Computed values

| compound | symmetry | system | measured | theory | remark | result |
|---|---|---|---|---|---|---|
| BaPd | P63/mmc | - | - | r2SCAN | - | Drude plasma frequency 1.95 eV; r.m.s. Fermi speed 4.43 ×10⁵ m/s; ρ$_{0λ}$ product 61.9 ×10⁻¹⁶ Ω m²; ħω_p,min 1.73 eV; maximum Drude plasma frequency 2.05 eV; resistivity × MFP along the best axis 54.3 ×10⁻¹⁶ Ω m² |
| CdMg$_{2}$O$_{4}$Zn | I-42m, tetragonal | Tb-for-Cd substitution (Tb$_\text{Cd}$), defect formation energy minimized over growth conditions | - | r2SCAN with HSE06 band edges | further charges may be stable | E$_{form}$ at the VBM (q = +1) -1.66 eV; E$_{form}$ at the VBM (q = 0) 1.26 eV |
| Al$_{3}$AsBPSb$_{2}$ | Amm2, orthorhombic | - | - | PBEsol | doubtful | lowest zone-centre optic mode frequency (negative when imaginary) 46.20 cm^-1 |
| BO$_{2}$SeY | Cmc2$_{1}$, orthorhombic | temp. 300 K | - | r2SCAN | - | force from third-order IFCs as % of that from second-order IFCs at classical thermal displacements 13 |
| BaO$_{6}$Ta$_{2}$ | P-31m, trigonal | - | - | PET-OMAD-S (machine-learned potential) | without LO-TO splitting | highest optical phonon frequency at Γ 742 cm^-1 |
| CaP(10-10) [P-62m]/ThO$_{2}$(110) [Fm-3m] interface | - | - | - | r2SCAN+rVV10 with HSE06 band edges | - | ΔE$_{v}$ (film relative to the substrate) 3.72 eV; ΔE$_{c}$ (film relative to the substrate) -1.28 eV |
| In$_{2}$N$_{3}$Y | Pmn2$_{1}$, orthorhombic | - | - | r2SCAN | - | formation energy from the elements -0.69 eV per atom |
| Al$_{2}$BiO$_{5}$ | P2$_{1}$, monoclinic | - | - | r2SCAN+rVV10 | - | formation energy from the elements -2.38 eV per atom |
| C$_{7}$Cr$_{3}$Ta$_{4}$ | R3, rhombohedral | - | - | optB86b-vdW | - | DOS within ~0.4 eV of E$_{F}$ 0.479 states/eV per atom; DOS spin polarization near E$_{F}$ 29.77 %; highest spin moment of any atom 2.061 μ_B |
| Hg3CdS4 | I-42m | Li on Cd's site, in the growth that favours it most | - | r2SCAN+rVV10 with HSE06 band edges | - | E$_{form}$ at the VBM (q = +1) 0.52 eV; E$_{form}$ at the VBM (q = -1) 0.89 eV |
| Bi$_{2}$ClO$_{4}$Tb | P4/mmm, tetragonal | - | - | r2SCAN | 4f levels left out | distance to the convex hull 0.0 meV atom⁻¹; crystal density 8.35 g/cm3; ΔH$_{f}$ (incl. SOC) -2.150 eV per atom |
| Co$_{3}$S$_{2}$Sn$_{2}$ | R-3m, rhombohedral | - | - | r2SCAN | - | Drude plasma frequency 1.32 eV; r.m.s. Fermi speed 2.08 ×10⁵ m/s; ρ$_{0λ}$ product 65.4 ×10⁻¹⁶ Ω m²; ħω_p,min 1.31 eV; maximum Drude plasma frequency 1.33 eV; resistivity × MFP along the best axis 64.2 ×10⁻¹⁶ Ω m² |
| BaFeO4 | Pnma | - | - | HSE06 | - | maximum absolute local magnetic moment on Fe (atomic-sphere integration) 1.46 μ_B |
| IrLa$_{4}$Sn$_{2}$ | C2/m, monoclinic | - | - | r2SCAN | - | bulk modulus B 55 GPa |
| AuPtRhTi | I-4m2, tetragonal | - | - | HSE06 | doubtful: it includes the strain energy of another functional's geometry | formation energy from the elements -0.71 eV per atom |
| C$_{14}$H$_{8}$Cl$_{4}$K$_{2}$O$_{5}$ | C2/c, monoclinic | - | - | r2SCAN+rVV10 | - | m$_{e}$*[010] 2.8 m_0; electron effective mass along the c axis 3.3 m_0 |
| monolayer phosphorene on Ir(111) | - | - | - | r2SCAN+rVV10 | the sheet didn't stay whole | unrelaxed work of adhesion 3.51 J/m^2; interface distance d 2.02 angstrom; contact work function 5.61 eV; E$_{vac}$(with sheet) − E$_{vac}$(without sheet) -1.26 eV |
| AsCdPSn | I2$_{1}$2$_{1}$2$_{1}$, orthorhombic | - | - | LAK | doubtful: it includes the strain energy of another functional's geometry | formation energy from the elements -0.20 eV per atom |
| AsCl$_{3}$Zn$_{3}$ | Pm, monoclinic | - | - | r2SCAN | - | static ε$_{r}$ 8.5 |
| HLa$_{2}$LiO$_{3}$(001) surface | Immm, orthorhombic | O-terminated, with La beneath, from the bulk band edges | - | r2SCAN | - | surface electron affinity (EA) 1.94 eV |
| LiCa2AuN2 | P42/mnm | - | - | r2SCAN | - | basal-plane hole effective mass 1.5 m_0; hole effective mass along the c axis 11 m_0 |
| Al$_{4}$As$_{8}$Ga$_{3}$In | Cm, monoclinic | Ge-for-As substitution (Ge$_\text{As}$) (site 5 of 8), 1 out of 24 | - | MACE-MPA-0 (machine-learned potential) | - | substitutional energy 1.43 eV |
| Ag$_{2}$O$_{3}$Si | P2$_{1}$2$_{1}$2$_{1}$, orthorhombic | - | - | r2SCAN | - | effective mass of electrons 0.50 m_0 |
| zircon-type GdO$_{4}$V | - | Ag-for-vanadium substitution (Ag$_\text{V}$), 1 out of 6 | - | r2SCAN | - | calculated largest spacing between adjacent energy levels near the Fermi level 1.047 eV; calculated HOMO-LUMO gap 0.575 eV |
| Co$_{2}$Dy$_{3}$In$_{2}$(010) surface | Cmmm, orthorhombic | - | - | r2SCAN | on the Dy side of (010), nearest to Dy | r²SCAN barrier height E$_{b}$ for dissociative chemisorption of gaseous H$_{2}$ 0.018 eV |
| O$_{6}$ScYb$_{3}$ | R-3, rhombohedral | - | - | r2SCAN | - | distance to the convex hull 12 meV atom⁻¹; atomisation energy per atom 6.27 eV per atom; crystal density 8.11 g/cm3; ΔH$_{f}$ (incl. SOC) -3.591 eV per atom |
| As$_{6}$BeZn$_{8}$ | P2$_{1}$, monoclinic | - | - | r2SCAN | - | formation energy from the elements -0.19 eV per atom |
| MnRh$_{36}$Sn$_{23}$ | R3, rhombohedral | - | - | r2SCAN | - | magnetic moment 0.08 Bohr magnetons per atom |
| In2S3 | Cmc21 | - | In2S3 (I41/amd): band gap = 2.12 eV (powder, optical characterisation) | GW (G0W0 from r2SCAN) | - | calculated band-gap energy 2.41 eV |
| IrP3O9 | Cc | - | - | r2SCAN | - | bulk modulus B 72 GPa |
| Cu$_{2}$SnZr(10-13) surface | P6$_{3}$/mmc, hexagonal | - | - | r2SCAN | - | electron work function 4.14 eV |
| PtS$_{2}$ | P6$_{3}$mc, hexagonal | temp. 300 K | - | r2SCAN+rVV10 | - | median group velocity v$_{g}$ of the heat carriers in the most thermally resistive direction 0.66 km/s; median phonon lifetime (heat-carrying modes, minimum-κ direction) 81 ps |